DFT results

DFT-r2SCAN run on monoclinic Ti5CN4 (No. 12) finished: shear modulus μ = 207 GPa, tensile modulus = 501 GPa; vs observed: Ti5CN4 (alloy, Fm-3m): Young's modulus 451 GPa (298 K, sound velocity)
DFT-r2SCAN run on triclinic K3BiO4 (No. 2) finished: average K Bader charge = 0.84 e, average Bi Bader charge = 2.36 e, average O Bader charge = -1.22 e